| compound | space group | case | method | mean atomic volume [Å³ per atom] | observed |
|---|---|---|---|---|---|
| cubic B12Sc | - | at 6 GPa | PBEsol | 7.5 | B12Sc (Fm-3m) at ambient pressure: volume = 7.80 Å³/atom (diffraction) |
| GaBPSb | I212121 | - | PBEsol | 18.6 | - |